Task: estimate the r2SCAN+rVV10 result for a film of P2/c LuTaO4(010) on Fm-3m Na2O(111).
Answer: work of separation 0.398 J/m², shortest distance across 2.36 Å and interface dipole 0.795 eV

Task: estimate the r2SCAN shifted to the HSE06 gap result for Ga2LiKH8 (R-3, #148).
Answer: onset of direct absorption at 1 per μm 6.42 eV, theoretical onset above band gap 0.28 eV, onset of direct absorption at 10 per μm 6.62 eV, direct absorption at 589 nm 0.00 per μm and efficiency of an ideal solar cell 0.5 μm thick by direct absorption 0.0 %

Task: estimate the r2SCAN+rVV10 result for Sr2ScGaTe5 (Cmc21).
Answer: shear modulus 20.2 GPa, Young's modulus 51.3 GPa, Poisson ratio 0.27, density 5.38 g/cm³, hydrostatic bulk modulus 36.3 GPa and universal anisotropy index 0.64

Task: estimate the r2SCAN result for VAmSr2O6 (Fm-3m, #225).
Answer: sunlight absorbed by an opaque piece 75 %, daylight through a 10 nm film 93 % and mean interband ε2 from 800 to 2500 nm 9.2

Task: estimate the r2SCAN result for RbCuZnTe2 (I-4m2).
Answer: volume 28 Å³ per atom

Q: What does r2SCAN give for CoNi2S6 (Pnnm, #58)?
A: The theoretical band gap is 0.1 eV.

Q: What does r2SCAN+rVV10 with HSE06 band edges give for Fm-3m PbSe(100) on C2/m Ga4GeO8(001), fit 3?
A: The valence offset (film less substrate) is 3.69 eV and the conduction offset (film less substrate) is -0.252 eV.

Q: What does PBEsol give for Ru3Ir3Nb2 (P-3m1, #164) (superlattice with 2/2 periodicity)?
A: The volume is 14 Å³ per atom.

Q: What does MN12-SX give for Nb2CuSb3 (P-4m2, #115) (uniaxially strained by +0.75% along [001])?
A: The theoretical band gap is 0.0 eV.

Q: What does r2SCAN+rVV10 give for amorphous Al70Si22Ti8 oxide (remark: a learned potential made the glass)?
A: The harmonic heat capacity (500 K) is 0.982 J/(g K) and the harmonic heat capacity (600 K) is 1.04 J/(g K).

Q: What does r2SCAN+rVV10 give for Bi3SbTe2 (C2/c, #15)?
A: The field gradient Vzz (Sb) is 5.32 ×10²¹ V/m², the field gradient's asymmetry (Sb) is 0.63, the quadrupole coupling size (Sb) is 69.8 MHz and the highest NQR line (Sb) is 19.6 MHz.

Task: estimate the r2SCAN result for MoNb2Ta4 (P-1, #2).
Answer: states at Fermi level with spin-orbit coupling 1.11 per eV per atom

Task: estimate the r2SCAN result for Na3VO4·3H2O (R3, #146).
Answer: highest phonon frequency 3334 cm-1, highest longitudinal phonon frequency at gamma 3334 cm-1, mean phonon frequency 821 cm-1, Debye temperature of the mean phonon frequency 1575 K, widest phonon gap 1403 cm-1 and zero point energy 152.7 meV/atom

Q: What does a hybrid's calculation of manganese's light (HSE06 ΔSCF on r2SCAN+U's structure, scaled to measurement) give for CaYIO6 (P-31c)?
A: The energy of Mn²⁺'s emission is 2.331 eV.

Task: estimate the r2SCAN result for Zn5LaCa4 (P4/mmm, #123).
Answer: magnetisation 0.011 T and spin polarisation at Fermi level 5 %

Q: What does r2SCAN give for La2Se3O9 (P-1, #2)?
A: The nearest neighbours (Se–O) is 1.66 Å and the nearest neighbours (La–O) is 2.41 Å.

Task: estimate the r2SCAN result for Zn3CrZr4 (P4/mmm, #123).
Answer: mean Bader charge (Zr) 1.07 e, mean Bader charge (Cr) -0.96 e and mean Bader charge (Zn) -1.11 e

Q: What does r2SCAN+SOC give for Cu2SrSiSe4 (I222, #23) (remark: The undoped crystal's own electrons and holes change the coefficient by 10 μV/K or more up to 10¹⁸ per cm³ at 900 K, and the second set's often at heavier doping and lower temperature too. Those values hang on the gap, and on giving electrons and holes the same relaxation time. r2SCAN usually makes a gap too narrow. HSE06 gives these bands a gap of 1.31 eV)?
A: The undoped conductivity over relaxation time (300 K) is 2.8e-06 ×10¹⁸ per Ω m s, the undoped conductivity over relaxation time (600 K) is 0.0046 ×10¹⁸ per Ω m s and the undoped conductivity over relaxation time (900 K) is 0.068 ×10¹⁸ per Ω m s.

Task: estimate the r2SCAN with HSE06 band edges result for Pd2Ge on a CdTe(110) substrate (remark: this method failed a lab check: a barrier's change between two contacts on one III–V crystal; this method failed a lab check: a barrier's change between two nitrides or other such compounds on Si or Ge).
Answer: electron barrier 0.31 eV and hole barrier 0.94 eV

Task: estimate the r2SCAN+U result for TaCoSrO5 (C2/c, #15).
Answer: energy above hull 70 meV/atom, density 6.22 g/cm³ and formation energy with spin-orbit coupling -2.665 eV/atom

Q: What does r2SCAN give for Ag5Y2 (Ibam, #72)?
A: The mean Bader basin volume (Y) is 16.7 Å³ and the mean Bader basin volume (Ag) is 22.9 Å³.

Task: estimate the r2SCAN+U result for NpTl2O2Cl4 (C2/m, #12).
Answer: net magnetic moment 0.1 μB per atom

Task: estimate the vdW-DF2 result for CdZnMgSSe2 (Cc, #9).
Answer: formation energy -1.1 eV per atom

Task: estimate the HSE06 result for the (10-11) surface of Y6ZrO12 (R-3) (ending in O over O and Y, from the bulk band edges).
Answer: surface ionization energy 6.7 eV

Task: estimate the OFR2 result for PtGe2 (Fm-3m, #225).
Answer: theoretical band gap 0.0 eV
Measurements on PtGe2 (Pnnm) find a band gap of 0 eV (metallic, no gap).

Task: estimate the r2SCAN result for Sc3O2F5 (Pnma, #62).
Answer: distance to the next valence band 0.00 eV

Q: What does r2SCAN with HSE06 band edges give for an IrSn/a-HfO2 gate stack (remark: a learned potential made the glass; doubtful)?
A: The hole barrier is 3.472 eV.

Task: estimate the rSCAN result for wurtzite CdTe (P63mc).
Answer: volume 35 Å³ per atom
In experiments on CdTe (F-43m), the volume is 34.01 Å³/atom (diffraction).

Q: What does r2SCAN give for HfGeSe (P4/nmm)?
A: The plasma energy (a) is 3.2 eV and the plasma energy (c) is 1.1 eV.

Task: estimate the r2SCAN result for Zn2Ba (C2/c, #15).
Answer: interband ε2 (0.5 eV) 69, interband ε2 (0.75 eV) 54, interband ε2 (1 eV) 33, interband ε2 (1.25 eV) 20, interband ε2 (1.5 eV) 14 and interband ε2 (2 eV) 17

Q: What does r2SCAN+rVV10 give for Ca3TeSe2 (P-3m1) (at 300 K)?
A: The lattice thermal conductivity is 7.3 W/(m K), the isotopically pure lattice thermal conductivity is 7.7 W/(m K), the lattice thermal conductivity in 100 nm grains is 4.6 W/(m K), the lattice thermal diffusivity is 5.1 mm²/s, the isochoric heat capacity is 1.43 MJ/(m³ K) and the heat capacity weighted anharmonic linewidth percent of frequency is 0.99.

Q: What does r2SCAN give for TbK2IO6 (Fm-3m, #225)?
A: The electrons per atom (filled shells, K 3p) is 6.0, the band centre from the valence band top (filled shells, K 3p) is -11.37 eV, the electrons per atom (filled shells, Tb 5d) is 1.3, the band centre from the valence band top (filled shells, Tb 5d) is -3.14 eV, the electrons per atom (filled shells, I 5p) is 1.4 and the band centre from the valence band top (filled shells, I 5p) is -6.03 eV.